Calculations on B2 RuSc (under biaxial strain of -1% in the (001) plane) with DFT-PBEsol yield a N(E) within ~0.2 eV of EF of 0.879 states/eV per atom, a ⟨vF⟩ of 5.376 10⁵ m/s, an intraband plasma frequency ωp (isotropic average) of 7.599 eV, an ab-plane unscreened plasma frequency of 7.618 eV, a Drude ħω_p (c-axis component) of 7.562 eV and an orientationally averaged ρλ figure of merit of 6.222 10⁻¹⁶ Ω m².
With DFT (r2SCAN), we obtain for Fe2YGe2 (I4/mmm) (spin polarisation off) a heat of formation of -0.27 eV per atom.
Calculations on Cu2ThLiP2 (P-3m1) with DFT (r2SCAN) yield a crystallographic density Dx of 7.36 g cm⁻³, a formation energy ΔEcp relative to the most competing phases of 58 meV atom⁻¹, an energy of cohesion of 4.51 eV per atom and a N(EF) of 0.34 per eV per atom.
Calculations on model 931434 of the silicon (001) surface with an extra 1 As, 1 P and 3 H with our DFT code (PBEsol) yield an E − E_initial of -2.71 eV.
Calculations on CsNbN2 (I-42d) with DFT (r2SCAN) yield a volume per atom of 21.2 Å^3/atom.
As measured, BaLiF3 (Pm-3m) at ambient pressure has an optical gap of 10.08 eV (single crystal, VUV absorption edge). Calculations on BaLiF3 (Pm-3m) (external pressure of 2 GPa) with PBE0@PBE yield a calculated lowest direct band-gap energy E_dir of 9.721 eV.
Calculations on Pb2BaF6 (Pnma) with HSEsol yield a total magnetic moment per atom of 0.00 μB per atom.
Calculations on Cs2TaO2F5 (P1) with DFT (r2SCAN) yield a heat of formation of -2.95 eV per atom.
With DFT-PBEsol, we obtain for NiZrP (P6_3/mmc) a line resistivity at 8 nm linewidth and 300 K (square cross-section) of 42.5 μΩ cm.
Experimentally, ScS (Fm-3m) has a resistivity of 20 μΩ cm (300 K). With DFT (r2SCAN), we obtain for ScS (P63/mmc) a resistivity ρ at 300 K of 27.5 μΩ cm.
Calculations on BeLiSb (P4/nmm) with DFT (LDA) yield an orientationally averaged effective hole mass (harmonic average) of 0.226 m_0.
With hybrid DFT (HSE06), we obtain for HgCs2I4 (Pnma) a calculated smallest direct gap of 2.92 eV and a calculated Eg^SOC of 2.70 eV.
With r²SCAN+rVV10, we obtain for a sheet of B2O3 (R-3c) (3 layers) a cleavage energy Ecl of 0.35 J m-2.
With r²SCAN+U, we obtain for CrMnF6 (P2_1/c) a calculated band gap of 1.61 eV.
Calculations on 2H-SnS2 (P-3m1) (under biaxial strain of -1% in the (0001) plane) with LDA (VWN) yield an electron effective mass of 0.36 m_0.
With DFT-PBE, we obtain for Zn2ScLiSi2 (P-3m1) a crystallographic density Dx of 4.17 g cm⁻³, a formation energy ΔEcp relative to the most competing phases of 22 meV atom⁻¹, an energy of cohesion of 3.21 eV per atom and a N(EF) of 0.22 per eV per atom.
With DFT (LDA), we obtain for AlCuAg (P3m1) a basal-plane ρλ of 8.756 10⁻¹⁶ Ω m² and a product of resistivity and electron mean free path along the c direction of 9.016 10⁻¹⁶ Ω m².
With r²SCAN+rVV10, we obtain for AgLuS2 (I4_1md) a total magnetic moment per atom of 0.00 μB per atom.
Calculations on a (100) slab of CoFe2 (Fmmm) (thickness t = 7.0 Å) with SevenNet-0 (machine-learned potential) yield an E_surf of 2.07 J m-2.
With DFT-PBE, we obtain for TiBr2 (Fm-3m) a calculated band gap of 0.92 eV.
With DFT (r2SCAN), we obtain for ordered SrCd0.5Zn1.5 (Imm2) a volume per atom of 26.6 Å^3/atom.
With DFT (r2SCAN), we obtain for V2PdO6 (P-1) a volume per atom of 11.5 Å^3/atom.
With r²SCAN+rVV10, we obtain for VCdLiF6 (P-31c) (remark: the magnetic order is undecided) a maximum local moment m_max of 1.53 μ_B, a spontaneous magnetization of 0.22 T and an energy of the lowest non-ferromagnetic order relative to the ferromagnetic state of 0.0 meV per magnetic atom.
Calculations on B-doped diamond (C) grown at 1700 °C with a dopant concentration of 10^19.65 cm⁻³ with VASP (PBEsol with hybrid band edges) yield a log10 of the hole concentration in cm⁻³ of 17.56 and a dopant supersaturation of -0.0774 eV.
As measured, FeNaO2 (β, Pna21) has an ordered moment of 4.2 μB (for Fe, 290 K). With DFT-PBE, we obtain for FeNaO2 (C2/m) a largest local spin magnetic moment μ_spin of 3.802 μ_B.
Calculations on SbAs2S3I3 (P21) with hybrid DFT (HSE06) yield a calculated band gap of 2.49 eV.
With DFT-PBEsol, we obtain for Sn2Ni3P2 (R-3m) a heat of formation of -0.31 eV per atom.
Calculations on Tm4SiC2 (Cmcm) with DFT (r2SCAN) yield a crystallographic density Dx of 9.03 g cm⁻³ and a N(EF) of 0.267 per eV per atom.
Calculations on Nb5TaAs2P4 (Imm2) (-1% [001] uniaxial strain) with SevenNet-0 (machine-learned potential) yield a volume per atom of 16.7 Å^3/atom.
With isotropic Eliashberg theory in r²SCAN, we obtain for BiRh3H (Pm-3m) a r2SCAN superconducting transition temperature from isotropic Eliashberg theory of 0.6 K.
Calculations on AlInMgS4 (I-4) with DFT (r2SCAN) yield a heat of formation of -1.21 eV per atom.
With optB86b-vdW, we obtain for ordered TeI0.75Cl0.25 (Pm) a heat of formation of -0.16 eV per atom.